Se (C2/m, No. 12), at 2 GPa by HSE06+D3(BJ) (remark: doubtful: the gap is so narrow that the bands may be crossed or inverted) -> calculated minimum vertical band gap 0.633 eV; vs experimental value: Se (P3221) at ambient pressure: smallest direct gap = 1.95 eV (at an unstated temperature)